crystal & symmetry & case & method & remark & result & measured \\
\hline
rhombohedral potassium hexafluorophosphate & No. 148 & +3.6% shear strain between [0001] and [11-20] & HISS & doubtful: the cell may not be fully relaxed & computed smallest direct gap 11.41 eV; hole mass (harmonic mean over directions) 5.592 m_e & - \\
triclinic C₃₄H₂₀F₄O₂ & No. 2 & - & HISS & - & computed smallest direct gap 1.821 eV & - \\
trigonal ordered Hg₀.₂₅Zn₀.₇₅Se & No. 156 & on the lattice of HgZn3S4 & HSE & - & computed smallest direct gap 1.656 eV & - \\
rhombohedral HgCaI₂ & No. 166 & +4.5% biaxial strain in the (11-20) plane & HSE & - & computed smallest direct gap 4.243 eV & - \\
BiSb3SeTe5 & Pm & - & HSE06+D3(BJ) & - & computed smallest direct gap 0.155 eV & - \\
monoclinic CdAg₂GeTe₂Se₂ & No. 5 & -0.75% biaxial strain in the (100) plane & GW (G0W0 from r2SCAN) & - & computed smallest direct gap 0.641 eV & - \\
monoclinic GeSi₃C₃Sn & No. 8 & - & HSE12s & - & computed smallest direct gap 0.664 eV & - \\
tetragonal GaNa₂LuS₄ & No. 82 & on the lattice of LuAg2GaS4 & GGA-PBEsol & - & computed smallest direct gap 2.862 eV & - \\
In2GaAlAs4 & Pmm2 & - & HSE & - & computed smallest direct gap 1.085 eV & - \\
rhombohedral ordered In₀.₅Al₀.₅P & No. 160 & - & AM05 & - & computed smallest direct gap 1.403 eV & In0.5Al0.5P (alloy, F-43m): smallest direct gap = 2.61 eV (film, 6e+17 carriers per cm³, p-type cladding layer in laser structure, photoreflectance) \\
tetragonal VLi₂KO₄ & No. 121 & - & HSE12+SOC & - & computed smallest direct gap 6.040 eV & - \\
monoclinic Ca₄Cd₂SbAsBi₂ & No. 8 & - & GW (G0W0 from r2SCAN) & - & computed smallest direct gap 0.984 eV & - \\
zinc-blende beryllium sulfide & - & +1% uniaxial strain along [110] & HSE12s & - & computed smallest direct gap 6.863 eV & - \\
orthorhombic ordered In₀.₂Al₀.₈P & No. 44 & - & GW (G0W0 from r2SCAN) & - & computed smallest direct gap 2.208 eV & - \\
Cu2ZnI4 & P-42m & - & HSE & - & computed smallest direct gap 2.756 eV & Cu2ZnI4 (I-42m): band gap = 3.1 eV (film, optical absorption) \\
monoclinic MgAgPS₂O₂ & No. 5 & - & DD-RSH-CAM & - & computed smallest direct gap 5.659 eV & - \\